DFT results

CdI2-type hafnium disulfide | r²SCAN+D3(BJ) (remark: doubtful: two programs disagree under rVV10) | lattice thermal conductivity in the c direction at room temperature: 2.776 W/(m K)
3R-tungsten disulfide in R3m | r²SCAN+D3(BJ) (remark: doubtful: two programs disagree under rev-vdW-DF2) | lattice thermal conductivity in the c direction at room temperature: 3.573 W/(m K) [measured: WS2 (P63/mmc): thermal conductivity 2.9 W/(m K) (along c, 295 K, frequency-domain thermoreflectance)]
Y$_2$O$_2$Te (yttrium oxytelluride) in I4/mmm, at 2.5 GPa | r2SCAN (remark: doubtful) | lattice thermal conductivity in the c direction at room temperature: 3.197 W/(m K)